Simulation summary

Compound & Space group & System & Theory & Remark & Result & lab value \\
\hline
CrCoGe & P6$_3$/mmc, hexagonal & - & PBEsol+DMFT & - & largest lasting moment of a d shell in the paramagnet 2.921 μB; largest instantaneous moment of a d shell 3.304 μB & - \\
AgNi$_2$VS$_4$ & P$\bar{4}$2m, tetragonal & - & PBEsol+SOC & - & density of states within about 0.2 eV of the Fermi level 0.802 states/eV per atom; largest spin moment on one atom 0.516 μB; largest orbital moment on one atom, in size 0.061 μB & - \\
SrRhSi$_3$ & I4mm, tetragonal & - & r2SCAN & - & nearest neighbours (Rh–Si) 2.39 Å; nearest neighbours (Sr–Si) 3.16 Å & - \\
MgPdAu & Cm & - & r2SCAN & - & states at the Fermi level per eV per atom of its element (Pd 4d) 0.13; states at the Fermi level per eV per atom of its element (Au 5d) 0.052 & - \\
CoPd3 & P4/mmm & -2% biaxial strain in the (001) plane & PBEsol & - & lowest optical phonon at the zone centre (negative if imaginary) 110.9 cm⁻¹ & - \\
FrNaTe & P4/nmm & - & r2SCAN & - & volume 41.9 Å³ per atom & - \\
BaMnBr$_4$ & I4$_1$/amd, tetragonal & - & r2SCAN+U+rVV10 & - & Neel temperature 2.9 K; mean field temperature 3.8 K; Curie Weiss temperature -3.8 K; magnon bandwidth 0.40 meV & - \\
dirubidium disulfide & P$\bar{6}$2m, hexagonal & - & r2SCAN+rVV10 & - & electron density of states mass 0.74 m_e; effective density of conduction states at 300 K 1.6e+19 per cm³; distance to the next conduction band 0.26 eV; hole mass 4.3 m_e; hole density of states mass 8.3 m_e; effective density of valence states at 300 K 6e+20 per cm³ & - \\
UPd4Al & F-43m, no. 216 & - & r2SCAN & - & calculated band gap 0.00 eV & - \\
C$_{10}$H$_{12}$MnN$_6$O$_2$Se$_2$ & P2$_1$/c, monoclinic & - & r2SCAN+rVV10 & - & quadrupole coupling size (O) 8.41 MHz; highest NQR line (O) 2.34 MHz; field gradient Vzz (Se) 56.6 ×10²¹ V/m²; field gradient's asymmetry (Se) 0.03 & - \\
Hf$_5$TiC$_5$ & C2/m, monoclinic & - & r2SCAN & - & shear modulus 156 GPa; Young's modulus 378 GPa & - \\
Ni5Co2SiGe3 & P3m1 & - & MACE-MPA-0 (machine-learned potential) & without LO-TO splitting & highest zone-center phonon 350 cm⁻¹ & - \\
Zr5CN4 & R-3m & - & r2SCAN & - & bulk modulus 254 GPa & - \\
PbAm$_3$I$_8$ & P3m1, trigonal & - & r2SCAN+rVV10 & - & magnetic moment 1.75 μB per atom & - \\
HfTi$_7$N$_8$ & Fm$\bar{3}$m, cubic & - & r2SCAN & - & nearest neighbours (Ti–N) 2.10 Å; nearest neighbours (Hf–N) 2.17 Å & - \\
C$_{14}$H$_{11}$ClN$_4$O$_2$S & P$\bar{1}$, triclinic & - & r2SCAN+rVV10 & - & formation energy -0.12 eV per atom & - \\
RhSnTe & P2$_1$/c, monoclinic & +3% biaxial strain in the (010) plane & HSE06 & - & calculated smallest direct gap 0.714 eV; energy relative to the unstrained cell 23.91 meV/atom; mean in-plane stress, positive in tension 5.639 GPa & - \\
CsYZnSe$_3$ & Cmcm, orthorhombic & - & r2SCAN & - & formation energy -1.67 eV per atom & - \\
wolframite-type scandium orthoniobate & - & - & HSE06 & - & calculated least direct gap 5.22 eV; calculated band gap with spin-orbit coupling 5.20 eV; density 4.83 g/cm³; energy above competing phases -51 meV/atom & band gap = 4.8 eV (monoclinic wolframite-type, powder, UV-vis diffuse reflectance) \\
Mg$_2$Cu$_6$As$_5$ & I4/mmm, tetragonal & - & r2SCAN & - & reflectance (450 nm) 43 %; reflectance (550 nm) 44 %; reflectance (633 nm) 48 %; reflectance (650 nm) 49 % & - \\
CoCu & R$\bar{3}$m, rhombohedral & (11$\bar{2}$0) slab, 7.4 Å film & r2SCAN+rVV10 & - & work function 4.53 eV & - \\
Ba$_5$Al$_5$Ge & P$\bar{6}$m2, hexagonal & - & r2SCAN & - & resistivity times mean free path along worst axis 62.5 ×10⁻¹⁶ Ω m² & - \\
Hf3Co2Si3 & Cmcm & - & HSE06 & - & formation energy -0.74 eV per atom & - \\
CaH$_2$CdO$_2$Cl$_2$ & P3m1, trigonal & - & BEEF-vdW & - & shear modulus (Hill average) 11.98 GPa; Young's modulus (Hill average) 31.23 GPa; elastic constant C11 73.58 GPa; elastic constant C12 30.91 GPa; elastic constant C13 15.74 GPa & - \\
NaCl-type magnesium selenide & - & (100) slab, MgSe termination above MgSe & r2SCAN & - & calculated gap at face 2.47 eV & - \\
CuAu-ordered Ga2SbAs & P-4m2 & Ge on Ga's site & a hydrogen-like model (on r2SCAN+rVV10's band mass) & a hydrogen-like estimate & defect's donor level by HSE06, below the conduction-band bottom 0.00 eV; defect's deepest level by HSE06, from the nearer band edge 0.00 eV & - \\
NbCoRu2 & P4/mmm & - & r2SCAN & - & interband ε2 (3 eV) 29; interband ε2 (5 eV) 11 & - \\
HfMnGe & Pnma, orthorhombic & - & r2SCAN & - & largest atomic moment 3.31 μB; magnetisation 0.00 T; size of the spin polarisation at Fermi level 0.00 %; lead of parallel spins over the best other order -34 meV per magnetic atom & - \\
Sr$_2$AgIn$_2$ & Amm2, orthorhombic & - & r2SCAN & - & states at the Fermi level 0.45 per eV per atom & - \\
SmCo3P2 & Pmmn, no. 59 & - & r2SCAN & - & formation energy -0.85 eV per atom & - \\
Pd4Co5 & I4/mmm & spins ferromagnetic & LDA & doubtful: it includes the strain energy of another functional's geometry & formation energy 0.07 eV per atom & - \\
Sr$_2$NiZrO$_6$ & Fm$\bar{3}$m, cubic & - & r2SCAN+U & - & field gradient Vzz (Sr) 0.00 ×10²¹ V/m²; field gradient Vzz (Ni) 0.00 ×10²¹ V/m²; field gradient Vzz (Zr) 0.00 ×10²¹ V/m²; field gradient Vzz (O) 10.7 ×10²¹ V/m²; field gradient's asymmetry (O) 0.00; quadrupole coupling size (O) 6.65 MHz & - \\